DFT-PBEsol predicts that CsNaSe [P4/nmm] has a lowest optical phonon at the zone centre (negative if imaginary) of 48.79 cm⁻¹, a mean electronic relative permittivity of 4.238, a long-wavelength refractive index (mean over directions) of 2.059 and a birefringence (extraordinary less ordinary index) of -0.007.

DFT-r2SCAN gives PbScO(AsO4) [C2/c] an electron density of states mass of 3.8 m_e, an effective density of conduction states at 300 K of 1.9e+20 per cm³, a distance to the next conduction band of 0.19 eV, a hole mass of 1.7 m_e, a hole density of states mass of 1.9 m_e and an effective density of valence states at 300 K of 6.6e+19 per cm³.

Experimentally, SiC (F-43m) has a highest zone-centre phonon of 797.5 cm⁻¹ (3C (zinc blende), 292 K, FTIR reflectance). DFT-PBE gives 3C-SiC [F-43m] (remark: without LO-TO splitting) a top optical phonon of 775 cm-1.

r2SCAN+rVV10 predicts that hexagonal Ta4AlC3 (0001) with a tetragonal SrGa4 (101) overlayer has a work of separation of 3.28 J/m², a shortest distance across of 2.58 Å and a contact potential of -0.712 eV.

r2SCAN+rVV10 with HSE06 band edges predicts that the L12 VRh3 (110)/cubic CeO2 (110) contact (remark: this method failed a lab check: a barrier's change between two metals on one substrate) has an electron barrier of 0.750 eV and a hole barrier of 2.73 eV.

DFT-HSE06 gives CuInSnTeSe3 [P1] (+2.4% axial strain in the [010] direction) a volume of 28.8 Å³/atom.

DFT-r2SCAN gives a (10-11)-oriented Mn2Fe2Co surface [R-3m] a surface energy of 2.08 J/m2.

r2SCAN+U shifted to the HSE06 gap predicts that Fr2UCl6 [P-3m1] has an onset of direct absorption at 1 per μm of 4.81 eV, a calculated onset above band gap of 1.60 eV, an onset of direct absorption at 10 per μm of 5.38 eV, a direct absorption at 589 nm of 0.00 per μm and an efficiency of an ideal solar cell 0.5 μm thick by direct absorption of 0.3 %.

DFT-r2SCAN gives Ba2RhAuGe [P4/nmm] a field gradient's asymmetry (Rh) of 0.00, a field gradient Vzz (Ge) of -1.02 ×10²¹ V/m², a field gradient's asymmetry (Ge) of 0.00, a quadrupole coupling size (Ge) of 4.86 MHz and a highest NQR line (Ge) of 0.809 MHz.

r2SCAN+rVV10 gives C16H14O7 [P-1] an energy of formation of -0.35 eV/atom.

DFT-r2SCAN gives TiV5Sn2 [P-4m2] a sizes of spin moments (with spin-orbit coupling, Ti) of 0.42 μB and a net spin moment (with spin-orbit coupling) of 0.86 μB per formula unit.

r2SCAN+rVV10 predicts that C4H5CdN3O6 [P21/c] has a hole mass (along b) of 8.7 m_e, a hole mass (at 3° from the normal to the bc plane) of 17 m_e and a hole mass (at 3° from c) of 28 m_e.

r2SCAN+rVV10 gives trigonal Si3N4 (10-10) with a cubic TiIr3 (110) overlayer (remark: this method failed a lab check: work of separation) a work of separation of 3.36 J/m².

DFT-HSE06 predicts that electrons in CaBi2O4 [C2/c] has a Seebeck coefficient at 600 K (doping 1e+18 per cm³) of -630 μV/K, a Seebeck coefficient at 600 K (doping 1e+19 per cm³) of -433 μV/K, a Seebeck coefficient at 600 K (doping 1e+20 per cm³) of -246 μV/K and a Seebeck coefficient at 600 K (doping 1e+21 per cm³) of -84 μV/K.

r2SCAN+rVV10 predicts that AuBS2 [C2/c] has an energy of formation of -0.26 eV/atom.

DFT-r2SCAN gives MgAu2In [Pmmn] a quadrupole coupling size (In) of 27.0 MHz and a highest NQR line (In) of 4.50 MHz.